Simulation summary

| Compound | Space group | Case | Theory | Remark | Result | experiment |
|---|---|---|---|---|---|---|
| InSnBi | #107 | (100)-oriented surface, 9.0 Å film | HSEsol | - | theoretical VBM–CBM gap 0.00 eV | - |
| Ca2PtGa10 | I4/mmm | - | r2SCAN meta-GGA | - | 400–700 nm absorption cross section per volume of a sphere in water in the small-particle limit 11 μm²/μm³; 700–1350 nm absorption cross section per volume of a sphere in water in the small-particle limit 5.5 μm²/μm³ | - |
| CsDySiS4 | #19 | (100)-oriented surface | r²SCAN+rVV10 | - | surface energy σ 0.26 J m⁻² | - |
| NiAl(110) on top of SnSe(100) (Pnma) | - | - | r²SCAN+rVV10 | this method failed a lab check: work of separation | W_sep 0.894 J m⁻² | - |
| Sn2SeS | R3m | (11-20) surface | r²SCAN+rVV10 | - | surface energy σ 0.45 J m⁻² | - |
| CsTbHgSe3 | Cmcm | - | r²SCAN+rVV10 | - | principal component of the electric field gradient at the cesium site 5.54 ×10²¹ V/m²; electric field gradient asymmetry η at the cesium nucleus 0.02; Cs NQCC (absolute value) 0.459 MHz; highest Cs NQR frequency 0.098 MHz | - |
| dicobalt nitride | #162 | - | r2SCAN meta-GGA | - | volume per atom 9.0 Å^3/atom | Co2N (Pnnm): volume = 9.52 Å³/atom (diffraction) |
| CsUO2(SeO3)Cl | #14 | (010)-oriented surface, terminated by Cl over O, O, USe, 2 O and O | r2SCAN meta-GGA | - | occupied surface-state level above the bulk VBM 1.01 eV; mean of the two principal surface stresses (tension positive) -0.2 N/m | - |
| BaSi6N8 | #44 | point defect S_{N}, site 4c at 0.22 0 0.54, in the growth that favours it most | r²SCAN with HSE06 band edges | - | defect formation enthalpy with the Fermi energy at midgap 2.42 eV | - |
| C16H8N2 | P-1 | at 1 GPa | HSE06+D3 | - | a 3.719 Å; lattice constant b 8.174 Å; c-axis lattice parameter 8.905 Å; theoretical density 1.494 g/cm3; mean nearest-neighbor separation 1.167 Å; smallest first-neighbour distance of nitrogen 1.156 Å | C16H8N2 (P-1): a = 3.798, b = 8.391, c = 9.099 Å (103 K, X-ray diffraction, on the paper's own axes) |
| SrAg5In | #119 | - | r2SCAN meta-GGA | - | partial DOS of Sr 4d states at EF per eV and Sr atom 0.70; partial DOS of Ag 4d states at EF per eV and Ag atom 0.043; partial DOS of In 5s states at EF per eV and In atom 0.095; partial DOS of In 5p states at EF per eV and In atom 0.54 | - |
| ZnS | P42/mnm | - | r2SCAN meta-GGA | - | formation energy -0.93 eV per atom | ZnS (F-43m): formation enthalpy = -206 kJ/mol (298 K, thermochemical tables) |
| Sc2InS | #12 | - | OFR2 | - | volume per atom 20.5 Å^3/atom | - |
| C14H24Cl2N4O10 | #2 | - | r²SCAN+rVV10 | - | elastic stiffness constant C45 -1.1 GPa; elastic stiffness constant C46 -0.4 GPa; elastic stiffness constant C56 0.6 GPa | - |
| C6H14N2O2Si | #2 | - | r²SCAN+rVV10 | - | distance to the convex hull 368 meV per atom; E_coh 4.18 eV per atom; theoretical density 1.25 g/cm3 | - |
| LiTlNd2Mo4O16 | #15 | point defect V_{Li}, in the growth that favours it most | r²SCAN with HSE06 band edges | further charges may be stable | E_f(q = 0, EF = E_VBM) 1.35 eV; E_f(q = -1, EF = E_VBM) 2.33 eV | - |
| melt-quenched amorphous Si0.56H0.44 (1.948 g/cm3) | - | - | r²SCAN+rVV10 | a learned potential made the glass | specific heat capacity in the harmonic approximation at 500 K 1.15 J/(g K); specific heat capacity in the harmonic approximation at 600 K 1.22 J/(g K) | - |
| La3Te2S | #164 | at 2 GPa | r2SCAN meta-GGA | - | volumetric strain -2.858 % | - |
| TlYSe2 | P63/mmc | - | r²SCAN+rVV10 | - | principal component of the electric field gradient at the thallium site -7.37 ×10²¹ V/m²; electric field gradient asymmetry η at the thallium nucleus 0.00; principal component of the electric field gradient at the yttrium site 0.72 ×10²¹ V/m²; electric field gradient asymmetry η at the yttrium nucleus 0.00; principal component of the electric field gradient at the selenium site 2.25 ×10²¹ V/m²; electric field gradient asymmetry η at the selenium nucleus 0.00 | - |
| KAgInF6 | #5 | - | r2SCAN meta-GGA | - | effective density of states for holes at T = 300 K 5.8e+20 cm^-3; separation of the two highest valence bands in the VBM spin channel 1.04 eV; energy offset to the valence-band maximum of the other spin channel 0.31 eV | - |
| Y2Sc2CAs2 | #139 | - | SCAN | - | DOS near EF (about ±0.2 eV) 0.819 states/eV per atom | - |
| TlCrO3 | Pnma | - | r²SCAN+U | - | B/G ratio 2.18; longitudinal sound velocity 5.89 km s⁻¹; transverse wave speed cT 3.14 km s⁻¹; average acoustic velocity 3.51 km s⁻¹; Debye temperature 469 K; minimal lattice thermal conductivity (k_min) 1.4 W/m·K | - |
| C10H16CaCuO10 | #2 | - | r²SCAN+rVV10 | - | number of electrons in occupied 3d states per Cu atom 9.2; copper 3d band centre (filled states only, valence band top at zero) -2.23 eV; number of electrons in occupied 1s states per H atom 0.6; hydrogen 1s band centre (filled states only, valence band top at zero) -4.97 eV; number of electrons in occupied 2p states per C atom 2.5; carbon 2p band centre (filled states only, valence band top at zero) -5.02 eV | - |
| CaCuGe3 | #12 | - | r2SCAN meta-GGA | - | plasma frequency ωp 4.41 eV; rms band velocity at the Fermi level 7.38 ×10⁵ m/s; figure of merit ρ0λ 19.8 ×10⁻¹⁶ Ω m²; smallest principal plasma frequency 2.46 eV; maximum plasma frequency 5.33 eV; ρλ along the most favorable axis 14.2 ×10⁻¹⁶ Ω m² | - |